Computed values

Compound; Space group; Case; Method; Remark; Total magnetic moment per atom [Bohr magnetons per atom]; experimental value
MgInVO4; P4122; -; r2SCAN+U; -; 0.0; -
Ni4Co4Si3Ge; Pm; cell parameters taken from Pt4Co4Si3Ge; DFT-PBEsol; -; 0.2; -
ZrCuAl4; I4/mmm; -; DFT-r2SCAN; -; 0.0; -
Mn3SnN; Cmcm; -; DFT-r2SCAN; -; 0.0; Mn3SnN (perovskite, Pm-3m): saturation moment per atom = 0.396 μB (ferromagnetic, per Mn atom)
Cu2MgSiSeS3; Pmn21; -; DFT-r2SCAN; -; 0.0; -
RhNi3Ag2; Amm2; -; DFT-PBEsol; -; 0.4; -
PtCrSbO6; P42nm; -; r2SCAN+U; -; 0.0; -
NdMo2O7; Cmcm; -; DFT-r2SCAN; 4f moments left out; 0.0; -
La17Sn6ReO36; P1; -; DFT-r2SCAN; the magnetic order is undecided; 0.0; -
MoSeS; P-6m2; -; DFT-r2SCAN; -; 0.0; -
NaCa2PuBr8; P2/m; -; r2SCAN+rVV10; -; 0.4; -
SrZnS2; C2/c; -; DFT-r2SCAN; -; 0.0; -
La6Sn2Ge; Amm2; -; DFT-r2SCAN; -; 0.1; -
MnNbCo4; F-43m; 1 + 1 superlattice; SCAN; -; 1.5; -
SrFe2P4; I4/mmm; -; DFT-r2SCAN; -; 0.0; -
VMnIrRh; Pmmm; -; DFT (LDA); -; 0.3; -
B35 FeGe; -; under uniaxial strain of +3% in the [0001] direction, other dimensions fixed; DFT-r2SCAN; -; 1.1; unstrained FeGe (cubic B20, P213): saturation moment per atom = 0.5 μB
Fe4NiGa5; P4/mmm; -; v2-sregTM; -; 0.2; -
Mn2Fe3Pt2Co; Pmm2; -; DFT-PBEsol; doubtful; 2.2; -
Ti3SiN; Cmcm; -; DFT-r2SCAN; -; 0.0; -
V4Mn3Os; Pmmm; -; OFR2; -; 0.0; -
HfP2; Pnma; -; DFT-r2SCAN; -; 0.0; -
RuIr3GaGe3; R3; -; r2SCAN+rVV10; -; 0.0; -
Cd2Zn2TeS3; C2; -; r2SCAN+rVV10; -; 0.0; -
Cu6Al5IrTe12; I-4; -; r2SCAN+rVV10; -; 0.0; -
VMn5Si2; R-3m; -; DFT-r2SCAN; -; 0.0; -
Li2Mn2GeO5; Pnma; -; DFT-r2SCAN; -; 0.0; -
La12Nb3IO28; Pm; -; DFT-r2SCAN; -; 0.0; -
CeHf2O6; P-31m; -; DFT-r2SCAN; -; 0.0; -
Mn2TaGa; Fm-3m; -; DFT-r2SCAN; -; 1.3; -
Zr2NiP; P21/m; -; DFT-r2SCAN; -; 0.0; -
PdVTe5; Cmcm; -; r2SCAN+rVV10; -; 0.0; -